Calculated properties

1. Ba₄Cr₂US₉ [P321, No. 150], (112̄0) surface plane, terminated by 3 Ba over Ba₂S₅, from the bulk band edges: r²SCAN+rVV10 E_vac − E_VBM 3.54 eV
2. MnP₂O₈ [C2/c, No. 15]: r²SCAN+U conduction-band effective mass 6.60 mₑ
3. Y3Rh2Ga4 [C2/m]: DFT (r2SCAN) imaginary part of the dielectric constant due to interband transitions at 0.5 eV 65, imaginary part of the dielectric constant due to interband transitions at 0.75 eV 46, imaginary part of the dielectric constant due to interband transitions at 1 eV 40, imaginary part of the dielectric constant due to interband transitions at 1.25 eV 31, imaginary part of the dielectric constant due to interband transitions at 1.5 eV 24, imaginary part of the dielectric constant due to interband transitions at 2 eV 16
4. hcp Re: DFT (r2SCAN) average on-site force constant of Re 219 N/m
5. PuCI [C2/m, No. 12]: hybrid DFT (HSE06) computed electronic band gap 0.00 eV
6. KSnAs [P6₃mc, No. 186]: r²SCAN with spin–orbit coupling (remark: The undoped crystal's own electrons and holes change the coefficient by 10 μV/K or more up to 10¹⁸ per cm³ at 900 K, and the second set's often at heavier doping and lower temperature too. Those values hang on the gap, and on giving electrons and holes the same relaxation time. r2SCAN usually makes a gap too narrow. HSE06 gives these bands a gap of 0.87 eV) Seebeck coefficient at zero doping and T = 600 K -303 uV/K, Seebeck coefficient at zero doping and T = 900 K -211 uV/K
7. FePd₄Au [Pmmm, No. 47]: DFT (r2SCAN) modulus of the Fe atomic spin moment with SO coupling 3.51 Bohr magnetons, total spin moment (SOC included) 4.24 μB per formula unit
8. AgCrO4 [P21/c]: r²SCAN+rVV10 average partial charge on silver by Bader partitioning 1.18 e, average partial charge on chromium by Bader partitioning 2.18 e, average partial charge on oxygen by Bader partitioning -0.84 e
9. Zn₃BeSe₄ [P4̄m2, No. 115], temperature: 300: Boltzmann equation in PET-MAD, on a structure that the potential relaxed and DFT didn't wave-like tunneling fraction of κL at room temperature from the Boltzmann transport equation with a machine learning potential 0.57 %, four-phonon scattering fraction for heat-carrying phonons at room temperature (BTE, MLIP) 9.5 %, phonon mean-free-path at a normalised accumulated thermal conductivity of 0.5 at room temperature (Peierls–Boltzmann equation, ML interatomic potential) 165.5 nm, κL along a at room temperature (MLIP, BTE) 17.31 W/mK, b-axis lattice thermal conductivity at room temperature (machine-learned interatomic potential, phonon BTE) 17.31 W/mK, κL along c at room temperature (MLIP-BTE) 14.04 W/mK
10. perovskite PrScO₃: rVV10 a 5.866 Å, b-axis lattice constant 8.113 Å, lattice parameter c 5.665 Å; vs experimental value: a = 5.78, b = 8.025, c = 5.608 Å (298 K, diffraction, on the paper's own axes)
11. ordered In₀.₈₇₅Al₀.₁₂₅As [F4̄3m, No. 216], antisite In on the Al sublattice, in the growth that favours it most: r²SCAN+rVV10 with HSE06 band edges (remark: Its formation energy is below zero at every Fermi level, so either the crystal takes up this defect in bulk, or a competing phase that would limit it isn't listed) energy of defect formation with the Fermi level at the gap centre -0.17 eV
12. Hf₄MoSi₃C₈ [P3m1, No. 156]: DFT (r2SCAN) D(E) averaged from about 0.4 eV below to about 0.4 eV above EF 0.233 states/eV per atom